{"formula": "La2NiO4", "sg": "No. 64", "xc": "r2SCAN", "AFM ordering temperature (TN) [K]": 235, "mean-field ordering temperature [K]": 532, "Weiss temperature θW [K]": -489, "lab value": "Néel temperature 320 K (roughly, in a field of 1 T, by SQUID magnetometry, on a single crystal); La2NiO4 (phase not stated): Curie-Weiss temperature -500 K (approximate, from high-temperature Curie-Weiss region above 200 K)"}
{"formula": "MnO8Sr4Ti", "sg": "No. 65", "xc": "r2SCAN+U", "AFM ordering temperature (TN) [K]": 11, "mean-field ordering temperature [K]": 28, "Weiss temperature θW [K]": -39, "magnon band width [meV]": 4.8, "maximum magnon velocity [km s⁻¹]": 2.8}
{"formula": "MgNi2AsO6", "sg": "P1", "xc": "r2SCAN+U", "AFM ordering temperature (TN) [K]": 90, "mean-field ordering temperature [K]": 144, "Weiss temperature θW [K]": 47, "magnon band width [meV]": 92, "maximum magnon velocity [km s⁻¹]": 8.3, "spin-wave velocity along the slowest direction [km s⁻¹]": 6.5}
{"formula": "Ag6F8Pd", "sg": "No. 162", "xc": "r2SCAN", "AFM ordering temperature (TN) [K]": 8.6, "mean-field ordering temperature [K]": 11, "Weiss temperature θW [K]": -6.5, "magnon band width [meV]": 3.0}
{"formula": "Ca3Co2O12Te2", "sg": "No. 1", "xc": "r2SCAN", "AFM ordering temperature (TN) [K]": 125, "mean-field ordering temperature [K]": 174, "Weiss temperature θW [K]": -187, "magnon band width [meV]": 27, "maximum magnon velocity [km s⁻¹]": 14, "spin-wave velocity along the slowest direction [km s⁻¹]": 8.5}
{"formula": "C8H12MnN2O4S", "sg": "No. 26", "xc": "r2SCAN+rVV10", "AFM ordering temperature (TN) [K]": 2.2, "mean-field ordering temperature [K]": 5.5, "Weiss temperature θW [K]": -8.2, "magnon band width [meV]": 0.65, "maximum magnon velocity [km s⁻¹]": 0.22, "spin-wave velocity along the slowest direction [km s⁻¹]": 0.14}
{"formula": "Cl3CuRb", "sg": "No. 15", "xc": "r2SCAN+U+rVV10", "AFM ordering temperature (TN) [K]": 30, "mean-field ordering temperature [K]": 43, "Weiss temperature θW [K]": -3.5, "magnon band width [meV]": 33, "maximum magnon velocity [km s⁻¹]": 11, "spin-wave velocity along the slowest direction [km s⁻¹]": 5.0, "lab value": "Cl3CuRb (C2): Néel temperature 18.9 K (the upper of two very close transitions, from the heat capacity); Cl3CuRb (γ, C2): Curie-Weiss temperature -9 K (in the basal plane)"}
{"formula": "FePO4·2H2O", "sg": "P21/c", "xc": "r2SCAN+U", "AFM ordering temperature (TN) [K]": 6.0, "mean-field ordering temperature [K]": 17, "Weiss temperature θW [K]": -44, "magnon band width [meV]": 3.1, "maximum magnon velocity [km s⁻¹]": 1.1}
{"formula": "CrGaS3", "sg": "No. 15", "xc": "r2SCAN", "AFM ordering temperature (TN) [K]": 66, "mean-field ordering temperature [K]": 177, "Weiss temperature θW [K]": 141}
{"formula": "anti-ThCr2Si2-type BiGd2O2", "xc": "r2SCAN", "AFM ordering temperature (TN) [K]": 16, "mean-field ordering temperature [K]": 26, "Weiss temperature θW [K]": -37, "magnon band width [meV]": 2.9, "maximum magnon velocity [km s⁻¹]": 1.2, "lab value": "Néel temperature 10.1 K (ThCr2Si2 type), Curie-Weiss temperature -25 K (ThCr2Si2 type)"}
{"formula": "Ra2La2Mn4O11", "sg": "Cmmm", "xc": "r2SCAN+U", "AFM ordering temperature (TN) [K]": 169, "mean-field ordering temperature [K]": 297, "Weiss temperature θW [K]": 226, "magnon band width [meV]": 72, "maximum magnon velocity [km s⁻¹]": 5.3, "spin-wave velocity along the slowest direction [km s⁻¹]": 2.0}
{"formula": "Ti3IrPd2", "sg": "P4/mmm", "xc": "r2SCAN", "AFM ordering temperature (TN) [K]": 125, "mean-field ordering temperature [K]": 310, "Weiss temperature θW [K]": 240, "magnon band width [meV]": 517}
{"formula": "O2PtRb2", "sg": "No. 139", "xc": "r2SCAN", "AFM ordering temperature (TN) [K]": 2.4, "mean-field ordering temperature [K]": 9.2, "Weiss temperature θW [K]": -22, "magnon band width [meV]": 2.8, "maximum magnon velocity [km s⁻¹]": 1.2}
{"formula": "RbPdF4", "sg": "C2/c", "xc": "r2SCAN", "AFM ordering temperature (TN) [K]": 66, "mean-field ordering temperature [K]": 178, "Weiss temperature θW [K]": -206, "magnon band width [meV]": 99, "maximum magnon velocity [km s⁻¹]": 36}
{"formula": "Li2CoCl4", "sg": "P2/m", "xc": "r2SCAN+U", "AFM ordering temperature (TN) [K]": 10, "mean-field ordering temperature [K]": 18, "Weiss temperature θW [K]": 7.6, "magnon band width [meV]": 5.4, "maximum magnon velocity [km s⁻¹]": 0.91, "spin-wave velocity along the slowest direction [km s⁻¹]": 0.35, "lab value": "Li2CoCl4 (Cmmm): Néel temperature 6.8 K (by magnetic susceptibility, on a powder)"}
{"formula": "Br8Fe2KTl", "sg": "No. 2", "xc": "r2SCAN+U+rVV10", "AFM ordering temperature (TN) [K]": 29, "mean-field ordering temperature [K]": 39, "Weiss temperature θW [K]": -26, "magnon band width [meV]": 4.7, "maximum magnon velocity [km s⁻¹]": 2.5, "spin-wave velocity along the slowest direction [km s⁻¹]": 1.6}
{"formula": "FePtTi2", "sg": "No. 123", "xc": "r2SCAN", "remark": "With all its spins parallel, the crystal lies 6.3 meV per spin above this order in r2SCAN, which is far less than in the model. So its spins don't follow the model, and none of these values can be relied on", "AFM ordering temperature (TN) [K]": 782, "mean-field ordering temperature [K]": 1020, "Weiss temperature θW [K]": 822, "magnon band width [meV]": 346}
{"formula": "F2MgMnO8P2V", "sg": "No. 2", "xc": "r2SCAN+U", "AFM ordering temperature (TN) [K]": 33, "mean-field ordering temperature [K]": 63, "Weiss temperature θW [K]": 13}
{"formula": "CsF3MnO3P", "sg": "No. 20", "xc": "r2SCAN+U", "AFM ordering temperature (TN) [K]": 14, "mean-field ordering temperature [K]": 30, "Weiss temperature θW [K]": 22, "magnon band width [meV]": 7.2, "maximum magnon velocity [km s⁻¹]": 0.55, "spin-wave velocity along the slowest direction [km s⁻¹]": 0.36}
{"formula": "Mg2Na3O6W", "sg": "No. 12", "xc": "r2SCAN+U", "AFM ordering temperature (TN) [K]": 8.3, "mean-field ordering temperature [K]": 12, "Weiss temperature θW [K]": 5.8, "magnon band width [meV]": 11, "maximum magnon velocity [km s⁻¹]": 1.9, "spin-wave velocity along the slowest direction [km s⁻¹]": 0.80}
{"formula": "Cl6Na3Sn", "sg": "No. 146", "xc": "r2SCAN+rVV10", "AFM ordering temperature (TN) [K]": 12, "mean-field ordering temperature [K]": 17, "Weiss temperature θW [K]": -17, "magnon band width [meV]": 8.8, "maximum magnon velocity [km s⁻¹]": 8.2, "spin-wave velocity along the slowest direction [km s⁻¹]": 3.8}
{"formula": "MnO6RuZn", "sg": "No. 102", "xc": "r2SCAN", "AFM ordering temperature (TN) [K]": 313, "mean-field ordering temperature [K]": 455, "Weiss temperature θW [K]": -331, "magnon band width [meV]": 156, "maximum magnon velocity [km s⁻¹]": 29}
{"formula": "C6H16Cl4MnN2", "sg": "No. 11", "xc": "r2SCAN+rVV10", "AFM ordering temperature (TN) [K]": 5.0, "mean-field ordering temperature [K]": 13, "Weiss temperature θW [K]": -13, "magnon band width [meV]": 1.4, "maximum magnon velocity [km s⁻¹]": 1.2, "spin-wave velocity along the slowest direction [km s⁻¹]": 0.22}
{"formula": "CoLiO4P", "sg": "No. 62", "xc": "r2SCAN+U", "AFM ordering temperature (TN) [K]": 18, "mean-field ordering temperature [K]": 28, "Weiss temperature θW [K]": -41, "magnon band width [meV]": 6.3, "maximum magnon velocity [km s⁻¹]": 2.2, "spin-wave velocity along the slowest direction [km s⁻¹]": 0.83, "lab value": "Néel temperature 21.6 K (by magnetometry and neutron diffraction, on a single crystal), Curie-Weiss temperature -90 K"}